DFT results

orthorhombic perovskite yttrium cobaltite (YCoO3) | r2SCAN+U | volume at 300 K 10.36 Å³/atom | density at 300 K 6.28 g/cm³ | static bulk modulus 219 GPa | bulk modulus at 0 K 213 GPa | bulk modulus at 300 K 210 GPa | heat capacity at constant pressure at 300 K 94.0 J/(mol K)
iron monoboride (FeB) in Cmcm, #63 | r2SCAN meta-GGA | volume at 300 K 8.15 Å³/atom | density at 300 K 6.79 g/cm³ | static bulk modulus 254 GPa | bulk modulus at 0 K 246 GPa | bulk modulus at 300 K 242 GPa | heat capacity at constant pressure at 300 K 37.0 J/(mol K) [experiment: FeB (Pnma): volume = 8.23 Å³/atom (300 K, diffraction), density = 6.75 g/cm³, bulk modulus = 248 GPa (powder, X-ray diffraction in a diamond anvil cell to 24 GPa), heat capacity = 50.21 J/(mol K) (298.15 K)]